Computed values

NaLi2TlF6 (R3) by r²SCAN → in-plane (ab) electron effective mass 0.79 m₀, c-axis electron effective mass 0.77 m₀
TiAl2Cl8 (No. 15) by r²SCAN+U+rVV10 → m_e* 39.00 m₀
Zn3RhSr2Ge4 (No. 115) by r²SCAN → unscreened free-carrier plasma energy ħω_p 5.18 eV, minimum unscreened plasma energy over polarizations 3.07 eV, lowest plasmon excitation energy 13.94 eV, Q_LSP (−ε′/ε″) at 633 nm 0.38, solar absorptivity of the opaque material 37 %, daylight transmission at 10 nm thickness 35 %
Be2PN3 (No. 36), silicon-on-nitrogen substitution, site at 0 0.35 0.86, multiplicity 4, Wyckoff letter a by r²SCAN with HSE06 band edges (remark: further charges may be stable) → transition level ε(0/+1) measured from the VBM 2.45 eV, transition level ε(0/+1) measured down from the CBM 3.88 eV, transition level ε(-1/0) measured from the VBM 3.76 eV, transition level ε(-1/0) measured down from the CBM 2.57 eV
Fe19Si12O48 (No. 2) by r²SCAN+U → number of 3d electrons per iron atom in filled states 5.9, VBM-referenced center of mass of the occupied Fe 3d partial DOS -5.50 eV, number of 3p electrons per silicon atom in filled states 0.9, VBM-referenced center of mass of the occupied Si 3p partial DOS -6.14 eV, number of 2p electrons per oxygen atom in filled states 5.2, VBM-referenced center of mass of the occupied O 2p partial DOS -4.71 eV
AlAg2Ti (No. 225) by HSE06 → C44 78.20 GPa, ν_VRH 0.380
GaIrSr (No. 187) by r²SCAN → ρλ figure of merit along the worst transport axis 28.3 ×10⁻¹⁶ Ω m²
MgMn4O8 (Imm2) by HSE06 → highest magnetic moment on any atom 3.29 μ_B, magnetic polarization J 0.00 T, energy change from FM to the most stable non-FM ordering -12 meV per magnetic atom
iron germanide (FeGe) (No. 62) by r²SCAN → stiffness matrix element C44 104 GPa, stiffness matrix element C55 58.8 GPa, stiffness matrix element C66 127 GPa
LiInS2 (I41/amd) by HSE06 → theoretical lowest direct bandgap 2.51 eV; vs experimental value: LiInS2 (orthorhombic wurtzite-type (beta-NaFeO2 type), Pna21): band gap 3.72 eV (single crystal, 80 K, optical absorption edge)
ordered Hg0.5Cd0.5Se (No. 156), evaluated at temperature T = 300 K by r²SCAN+rVV10 → 50% quantile of the κ_L-weighted phonon frequency distribution for a 100 nm grain size 42 cm⁻¹, 90% quantile of the κ_L-weighted phonon frequency distribution for a 100 nm grain size 99 cm⁻¹
Al3Zr12Mg (No. 123) by r²SCAN → real part of the relative permittivity at 633 nm -0.58, ε_2 at 633 nm 22
Im-3m Cr(110) on Fd-3m MgAl2O4(110) by r²SCAN+rVV10 with HSE06 band edges (remark: this method failed a lab check: a barrier's change between two metals on one substrate) → E_c − E_F at the interface 3.06 eV, E_F − E_v at the interface 4.21 eV
Ga6PNAs3Sb (Pm) by r²SCAN → energy relative to the composition-weighted average of Ga6P2As3Sb and Ga6N2As3Sb in their Pmm2 forms 14.32 meV per atom
Sc6SeO12 (No. 148) by r²SCAN → E_above_hull 2 meV per atom, cohesive energy of the solid 6.40 eV per atom, density ρ 4.32 g/cm^3
CrVO4-type titanium(III) phosphate by r²SCAN+U → modulus of elasticity in shear 66 GPa, tensile modulus 165 GPa
W2NiMgO8 (No. 1) by r²SCAN+U → density of states effective mass for electrons 12 m₀, effective density of states for electrons at room temperature 1e+21 cm^-3, separation between the lowest conduction band and the next one of the same spin 0.02 eV, hole effective mass 3.2 m₀, m_dh* 6.6 m₀, N_v at room temperature 4.2e+20 cm^-3
C8H14CdCl2N6O2 (No. 2) by r²SCAN+rVV10 → d_NN(N–H) 1.01 angstrom, d_NN(C–H) 1.09 angstrom, d_NN(C–O) 1.22 angstrom, d_NN(C–N) 1.32 angstrom, d_NN(Cd–N) 2.21 angstrom, d_NN(H–Cl) 2.38 angstrom
Ca2TiO4 (P4122), +1.5% uniaxial strain along [001] by r²SCAN → V/N 13.7 A^3/atom
PtPd6Ti2 (No. 12) by r²SCAN → DOS at the Fermi level (SOC included) 0.75 per eV per atom
nickel metaborate (NiB2O4) (No. 15) by r²SCAN+U → stiffness matrix element C46 -19.1 GPa
In2LaSr (No. 11) by r²SCAN → average interband dielectric loss factor ε″ over the 800–2500 nm band 25
MnRuSn4 (I422) by r²SCAN → magnetic moment enhancement for a volume increase of 1% 1.02 %
NiSr2I (No. 11), with the lattice vectors of Sr2PtI by vdW-DF2 → theoretical E_gap 0.00 eV
Ag3AuY2 (No. 99) by SOGGA (remark: doubtful: it includes the strain energy of another functional's geometry) → heat of formation -0.45 eV per atom
D03 triiron silicide by r²SCAN → misfit strain for the best symmetry-preserving match to Si(111) 3.1 %, minimum matching area on Si(111) within 2% lattice mismatch 167 Å², lattice mismatch strain with Si(111) for the best simple match that retains symmetry 3.1 %, epitaxial strain on Si(111) (best simple match) 3.1 %
disilicon dinitride oxide (Si2N2O) (No. 36), pair made of a nitrogen-on-oxygen antisite defect and an oxygen monovacancy by HSE06 (remark: shallow levels aren't counted) → highest thermodynamically stable charge state 2 e, most negative stable charge state -2 e
2H-MoSeS (P63mc) by r²SCAN → Frohlich mass (hole) 0.83 m₀, Fröhlich effective mass for electrons 0.62 m₀
Y3RhPtIn3Ge (P-6) by r²SCAN → average Bader charge of Y 1.70 e, average Bader charge of Rh -1.39 e, average Bader charge of Pt -2.02 e, average Bader charge of In -0.03 e, average Bader charge of Ge -1.59 e
SnAg2BeS4 (No. 82) by LDA → theoretical smallest direct gap 0.829 eV
Sn2Ni4La (No. 140) by r²SCAN → K_0 127 GPa
YSeO3F (No. 14) by r²SCAN → ν of the strongest IR band 742 cm⁻¹, IR intensity of the most intense mode 609 km/mol, total integrated IR intensity 3517 km/mol, highest polar LO phonon frequency 872 cm⁻¹